A (110) slab of TaFe [#221] (t_film = 10.7 Å) was studied in GGA-PBEsol, where its DOS near EF (about ±0.2 eV) equals 0.826 states/eV per atom, its electron spin polarization in an energy window around EF equals 39.54 %, its largest single-site spin moment (m_max) equals 0.951 μB, its MCA energy (positive for easy-axis anisotropy) equals 0.025 meV atom⁻¹, its magnetocrystalline anisotropy energy per unit film area (positive for an easy axis) equals 0.310 mJ/m² and its mL (most magnetic element) equals 0.023 μB.
Within r²SCAN with HSE06 band edges, H in an interstitial position in Sr2(CN2)Cl2 [#12] is found to have a (−1/+1) charge transition level above the VBM of 3.07 eV and a (−1/+1) charge transition level below the CBM of 2.39 eV.
Within an estimate of Ce³⁺'s light (r²SCAN+U ΔSCF and a learned potential's force constants), aragonite CaCO3 is found to have an estimated ΔE_Stokes(Ce³⁺) of 0.28 eV and an estimated bandwidth of each component of the Ce³⁺ emission doublet at 300 K of 216 meV.
ordered In0.5Al0.5Cl2 [#62] was studied in r²SCAN+rVV10 shifted to the HSE06 gap, where its refractive index na at 589 nm equals 1.88, its refractive index nb at 589 nm equals 1.85 and its nc(589 nm) equals 1.85.
ordered MgGa0.5Al4.5 [#123] was studied in r²SCAN, where its CIE 1976 lightness equals 95, its redness (a*) equals -1, its CIE b* equals -1 and its chroma (C*ab) equals 1.
A (01-11) slab of Sc2AlF9 [#164] (top layer a half layer of F, then F and Sc2AlF6) was studied in r²SCAN, where its surface formation energy equals 0.83 J m-2.
Within r²SCAN, Pt3Sn2 [#63] is found to have a Pt 5d projected DOS at the Fermi level (states/eV per Pt atom) of 0.28, a Sn 5s projected DOS at the Fermi level (states/eV per Sn atom) of 0.082 and a Sn 5p projected DOS at the Fermi level (states/eV per Sn atom) of 0.28.
Within HSE, substitutional Te on the Al site in melt-quenched amorphous La20Al20O60 (⟨…⟩ over sites) (remark: this method missed its lab check; a learned potential made the glass; often inside a band) is found to have an ε_vert(+2→+3) − E_VBM of -0.05 eV, a vertical (Franck–Condon) +2 → +3 transition level below the CBM of 5.32 eV, an ε_vert(+1→+2) − E_VBM of -0.30 eV, a vertical (Franck–Condon) +1 → +2 transition level below the CBM of 5.56 eV, an ε_vert(+1→0) − E_VBM of 5.28 eV and a vertical (Franck–Condon) +1 → 0 transition level below the CBM of 0.00 eV.
Pd3Cu5 [#65] (+2.4% [001] uniaxial strain) was studied in GGA-PBEsol (remark: without LO-TO splitting), where its highest Γ-point phonon frequency equals 250 cm-1.
Within r²SCAN, LiCdPO4 [Pna21] is found to have a cV(298 K) of 0.568 J/g·K.
Li substituting for Sn in Pb3SnSe2Te2 [P4mm] (1 in 4) was studied in optB88-vdW, where its theoretical E_gap (HOMO-LUMO) equals 0.000 eV.
NdBi2O4I [#123] (evaluated at temperature T = 600 K) was studied in r²SCAN, where its median heat-carrier speed in the most thermally conductive direction equals 1.6 km/s and its median relaxation time of heat-carrying phonons along the highest-κ direction equals 4.1 ps.
AgRhO3 [Pmma] was studied in r²SCAN, where its plasma energy ħω_p equals 2.36 eV, its √⟨v_F²⟩ equals 2.10 ×10⁵ m/s, its ρ·λ equals 20.8 ×10⁻¹⁶ Ω m², its minimum unscreened plasma frequency equals 1.37 eV, its ωp,max equals 3.47 eV and its figure of merit ρλ along the optimal transport axis equals 10.6 ×10⁻¹⁶ Ω m².
Ca3Ag2Sn4 [#12] was studied in r²SCAN, where its second-order elastic constant C46 equals -0.8 GPa.
Within r²SCAN, VFeRhPt [Pmmm] (+0.5% uniaxial strain along [001]) (remark: doubtful) is found to have a lowest ω_opt(Γ) (< 0 if imaginary) of 114.3 cm-1.
Within r²SCAN+rVV10, the zirconium nitride (100)/SrAs(10-10) interface (remark: this method failed a lab check: work of separation) is found to have a work of separation W_sep of 1.24 J m-2.
Within r²SCAN+rVV10, La6Ge2Sb3Te [#12] is found to have a second-order elastic constant C46 of -8.8 GPa.
Within HSE06+D3, dolerophanite (Cu2O(SO4)) is found to have a theoretical band gap of 3.53 eV.
Within HSE, a Si-on-O antisite in melt-quenched amorphous Si40N40O20 (⟨…⟩ over sites) (remark: this method failed its lab check in oxides; a learned potential made the glass) is found to have a (−2/−1) charge transition level above the VBM of 3.52 eV, a (−2/−1) charge transition level below the CBM of 1.16 eV, a (0/+2) charge transition level above the VBM of 1.79 eV, a (0/+2) charge transition level below the CBM of 2.90 eV, a (−2/0) charge transition level above the VBM of 3.47 eV and a (−2/0) charge transition level below the CBM of 1.22 eV.
PbNbO3 [#221] was studied in PBEsol+DMFT, where its largest long-lived d-shell local moment in the paramagnetic state equals 0.198 μB, its instantaneous d-shell moment (maximum over sites) equals 1.490 μB and its quasiparticle mass renormalisation equals 1.199.
Within r²SCAN+rVV10, Cs4NpBr7 [#12] is found to have a cell volume per atom of 43.5 Å³/atom.
In the lab, W (Pm-3n) shows a volume of 16.42 Å³/atom (diffraction). W [#223] was studied in r²SCAN, where its cell volume per atom equals 16.1 Å³/atom.
Within r²SCAN with HSE06 band edges, a Ca-on-Pt antisite in Ca2PtSnO6 [#14] (defect formation energy minimized over growth conditions) (remark: further charges may be stable) is found to have a defect formation energy ΔHD,q (q = -1, EF = EV) of 3.68 eV and a defect formation energy ΔHD,q (q = -2, EF = EV) of 4.36 eV.
Within HSE, Ga2AlAs3 [#156] (remark: without LO-TO splitting) is found to have a highest Γ-point phonon frequency of 385 cm-1.